With hybrid DFT (HSE06), we obtain for the (110) surface of ZrTi4Co [P4/mmm] (6.3 Å film) a density of states within about 0.2 eV of the Fermi level of 0.567 states/eV per atom, a spin polarisation near the Fermi level of 17.36 % and a largest spin moment on one atom of 1.655 μB.
Calculations on a (100) film of ScCoC2 (about 12 Å thick) with hybrid DFT (HSE06) yield a density of states within about 0.2 eV of the Fermi level of 0.124 states/eV per atom.
Calculations on Ga₄N₃P [#160] (P = 2 GPa) with DFT-PBEsol yield a density of states within about 0.2 eV of the Fermi level of 0.073 states/eV per atom.
With DFT (r2SCAN), we obtain for TaRuAl [P-62m] a density of states within about 0.2 eV of the Fermi level of 0.382 states/eV per atom.
With DFT (r2SCAN), we obtain for the (001) surface of Hf₂NiC [#63] (10.1 Å thick film) a density of states within about 0.2 eV of the Fermi level of 0.526 states/eV per atom.
With DFT (r2SCAN), we obtain for Nb3Pd [Pm-3n] a density of states within about 0.2 eV of the Fermi level of 1.116 states/eV per atom, a shear modulus (Hill average) of 75.93 GPa, a Young's modulus (Hill average) of 201.6 GPa, an elastic constant C11 of 355.6 GPa, an elastic constant C12 of 114.8 GPa and an elastic constant C44 of 55.28 GPa.
Calculations on CuNi4AlP [P4/mmm] with r²SCAN+rVV10 yield a density of states within about 0.2 eV of the Fermi level of 0.466 states/eV per atom.
With DFT (LDA), we obtain for Y₂SbTe [#123] a density of states within about 0.2 eV of the Fermi level of 0.360 states/eV per atom and a mean Fermi velocity of 7.505 10⁵ m/s.
Calculations on Ca₂InGaN₂ [#99] (P = 9 GPa) with hybrid DFT (HSE06) yield a density of states within about 0.2 eV of the Fermi level of 0.103 states/eV per atom.
With hybrid DFT (HSE06), we obtain for CrB₂ [#166] (-1.2% isotropic strain within the (10-10) plane) a density of states within about 0.2 eV of the Fermi level of 0.200 states/eV per atom.
With LDA (VWN), we obtain for NbFePtPd [I-4m2] a density of states within about 0.2 eV of the Fermi level of 1.178 states/eV per atom, a mean Fermi velocity of 2.297 10⁵ m/s, a spin polarisation near the Fermi level of -68.32 % and a largest spin moment on one atom of 2.122 μB.
With WC, we obtain for Ca₂YS₃ [#164] a density of states within about 0.2 eV of the Fermi level of 0.216 states/eV per atom.
Calculations on anti-CdI2-type Ti₂O [#164] (+3% shear, axes [11-20] and [1-100]) with HSE12s yield a density of states within about 0.2 eV of the Fermi level of 0.258 states/eV per atom, a mean Fermi velocity of 5.183 10⁵ m/s, an energy relative to the unstrained cell of 4.559 meV/atom and a shear stress of 4.282 GPa.
Calculations on Ge₂SnTe₄ [#12] (-2.4% isotropic strain within the (001) plane) with DFT-PBEsol yield a density of states within about 0.2 eV of the Fermi level of 0.370 states/eV per atom, an energy relative to the unstrained cell of 7.659 meV/atom and a mean in-plane stress, positive in tension of -1.723 GPa.
With AM05, we obtain for Hf₂PtNiSi₄ [#6] (-1.5% isotropic strain within the (001) plane) a density of states within about 0.2 eV of the Fermi level of 0.265 states/eV per atom, an energy relative to the unstrained cell of 5.107 meV/atom and a mean in-plane stress, positive in tension of -3.789 GPa.
Calculations on Ir₅Au [#65] (-1% isotropic strain within the (100) plane) with DFT-PBEsol yield a density of states within about 0.2 eV of the Fermi level of 1.245 states/eV per atom, an energy relative to the unstrained cell of 5.141 meV/atom and a mean in-plane stress, positive in tension of -5.613 GPa.
With DFT-PBEsol, we obtain for Fe₃Se₄ [#12] (-1% [100] uniaxial strain) a density of states within about 0.2 eV of the Fermi level of 0.891 states/eV per atom, a spin polarisation near the Fermi level of -14.36 %, a largest spin moment on one atom of 1.019 μB, an energy relative to the unstrained cell of 0.394 meV/atom and a uniaxial stress, positive in tension of -0.772 GPa. As measured, unstrained Fe3Se4 (monoclinic, pseudo NiAs type, C2/m) has an ordered moment of 2.27 μB (powder, for Fe, 4.2 K, Fe(2) site, 4(i), neutron diffraction).
Calculations on HfGe₂ [#191] with hybrid DFT (HSE06) yield a density of states within about 0.2 eV of the Fermi level of 0.424 states/eV per atom and a mean Fermi velocity of 8.736 10⁵ m/s.
With DFT (r2SCAN), we obtain for ordered LaP₀.₅Sb₀.₅ [#123] a density of states within about 0.2 eV of the Fermi level of 0.053 states/eV per atom.
With MVS, we obtain for ScTa₅ [#65] a density of states within about 0.2 eV of the Fermi level of 1.327 states/eV per atom.
With v2-sregTM, we obtain for L12 CrPt₃ [#221] (+2.25% isotropic strain within the (110) plane) a density of states within about 0.2 eV of the Fermi level of 1.240 states/eV per atom, a mean Fermi velocity of 2.812 10⁵ m/s, a spin polarisation near the Fermi level of 51.44 % and a largest spin moment on one atom of 2.906 μB. In experiments on unstrained CrPt3 (Pm-3m), the ordered moment is 2.88 μB (for Cr, polarized neutron diffraction).
Calculations on ordered TiSi₀.₅Ge₀.₅ [#26] with vdW-DF3-opt2 yield a density of states within about 0.2 eV of the Fermi level of 0.288 states/eV per atom.
With HISS, we obtain for NbPt₄ [#87] a density of states within about 0.2 eV of the Fermi level of 0.668 states/eV per atom, a shear modulus (Hill average) of 93.96 GPa, a Young's modulus (Hill average) of 253.8 GPa, an elastic constant C11 of 398.2 GPa, an elastic constant C12 of 212.0 GPa and an elastic constant C13 of 235.7 GPa.
With WC, we obtain for Nb5Pb [Cmmm] (+1.2% shear strain between [001] and [100]) a density of states within about 0.2 eV of the Fermi level of 0.873 states/eV per atom.